Computed values

trigonal Rb2PtH3I3 (P31m) by r2SCAN, static, by perturbation theory → powder d_eff in the static limit 6.22 pm/V, static SHG coefficient d for parallel polarizations in the optimal direction 12.42 pm/V
rhombohedral nickel iron tantalum oxide Ni2FeTaO6 (R3) by a Pourbaix diagram (r2SCAN+U, with tabulated energies of ions and oxides) → peak proportion of atoms other than oxygen and hydrogen passing into solution or the gas phase in the 0.6 to 1.5 V window at pH 14 25 %, PBR based on oxygen-containing solid products at the largest decomposition driving force (pH 14, 0.6 to 1.5 V) 1.2, maximum Pourbaix decomposition energy at pH 14 from 0.6 to 1.5 V 0.09 eV/atom
tetragonal Ag2GaSe2I (I-4m2) by r2SCAN+rVV10, averaged at 300 K → average effective mass of holes 0.73 m_0
tetragonal silver mercury bromide Ag2HgBr4 (I-4) by HSEsol → magnetic moment 0.00 μ_B/atom
tetragonal NaZrAu2Sn2 intermetallic (I-42d) by DFT (r2SCAN) → computed band gap 0.00 eV
orthorhombic KAc2SbTe5 (Pmm2) by r2SCAN+rVV10, for the best-conducting or the mean polarisation (remark: above a zero of ε1 at 2.62 eV that is too damped to count) → ħω_p of the lowest plasmon (most conductive polarisation or polarisation average) 12.59 eV
NbO2I (Ama2) by vdW-DF-cx → formation energy per atom -2.08 eV/atom
trigonal TaNbCN (P3m1) by DFT (r2SCAN) → formation energy per atom -0.71 eV/atom
beta-Sn (I4_1/amd), biaxially strained by +1.6% in the (001) plane by GFN1-xTB (tight binding) → strain energy 9.289 meV atom⁻¹, average in-plane stress (tensile positive) 4.086 GPa
tetragonal potassium copper oxide KCu3O4 (P4/mmm) by DFT (r2SCAN) → computed smallest valence-to-conduction band separation at the same k-point 1.09 eV
rhombohedral LaOF (R-3m), lattice fixed to that of YOF by DFT (PBE) → computed direct band gap 4.530 eV
gamma-TiAl (P4/mmm), at 2 GPa by DFT (LDA) (remark: without LO-TO splitting) → highest phonon wavenumber at q = 0 (without LO–TO splitting) 326 cm⁻¹
δ′-NbN, under 8 GPa by DFT (r2SCAN) → e-ph resistivity at 300 K (I ∥ ab) 17.47 uOhm cm, ρ_ph(300 K) along c 14.08 uOhm cm, dimensionless electron–phonon coupling λ_el-ph 0.178, electron mean free path at 300 K 16.71 nm; vs experiment: NbN (fcc, Fm-3m) at ambient pressure: resistivity = 78 μΩ cm; NbN (phase not stated) at ambient pressure: resistivity = 78 μΩ cm, electron–phonon coupling constant = 0.95 (femtosecond pump-probe reflectivity)
ZnSiN2 (R-3m), +0.8% biaxial strain in the (0001) plane by mBJ → m_e* 0.46 m_0
α-LiAlO2 (R-3m) by DFT (LDA) → computed band gap 6.40 eV
orthorhombic calcium niobium oxide CaNb2O4 (Pbcm) by r2SCAN, from the elastic constants → v_L (polycrystal) 6.89 km/s, shear-wave speed in the polycrystal 3.69 km/s, Debye characteristic temperature from elastic data 506 K
Cd2AsBr, sheet, two layers, parallel, Cd over Cd by PBE+D3(BJ) → interlayer binding energy E_b of the two sheets 0.277 J/m^2
tetragonal NaHF2 (I4/m) by DFT (PBE) → incompressibility 21 GPa
rhombohedral LaIr3 intermetallic (R-3m) by DFT (PBEsol) → computed band gap 0.00 eV; vs experiment: band gap = 0 eV (a metal, no gap)
orthorhombic sodium yttrium beryllium sulfide NaYBeS3 (Cmcm) by hybrid DFT (HSE06) → magnetic moment 0.00 μ_B/atom
tetragonal barium zinc phosphide BaZn2P2 (I4/mmm) by PET-OMAD-S (machine-learned potential) → incompressibility 59 GPa
rhombohedral thallium bismuth telluride TlBiTe2 (R-3m) by HSEsol → average volume per atom 33.9 Å³/atom
trigonal calcium zinc phosphide CaZn2P2 (P-3m1) by DFT (PBEsol) (remark: without LO-TO splitting) → highest phonon wavenumber at q = 0 (without LO–TO splitting) 298 cm⁻¹
orthorhombic copper vanadium selenide CuVSe3 (Pnma) by r2SCAN+D4 → crystallographic density D_x 5.80 g/cm^3, energy above the convex hull of competing phases 64 meV atom⁻¹, electronic density of states at the Fermi level N(E_F) 0.17 per eV per atom